Crystal  Symmetry  System  Theory  Remark  Result  experiment
Sr3Co2O4Cl2  I4/mmm  -  HSE06  -  optical dielectric constant 3.87; RI 1.97; birefringence 0.057; sub-bandgap reflectance 0.106; electronic dipole polarizability 21.0 Å³ per formula unit  -
monoclinic Sr2FeWO6  P2_1/c  -  HSE06  -  magnitude of the largest Fe magnetic moment within atomic spheres 3.46 μB  ordered moment 3.86 μB (for Fe, 10 K, neutron powder diffraction)
Zn2TeSe  P3m1  Se vacancy  HSE06  -  (+2/0) thermodynamic transition level above the valence band edge 0.66 eV; (+2/0) thermodynamic transition level below the conduction band edge 0.84 eV  -
rock-salt BaTe  Fm-3m  electron self-trapping  r2SCAN+rVV10  no self-trapped carrier was found  self-trapping energy 0.00 eV  -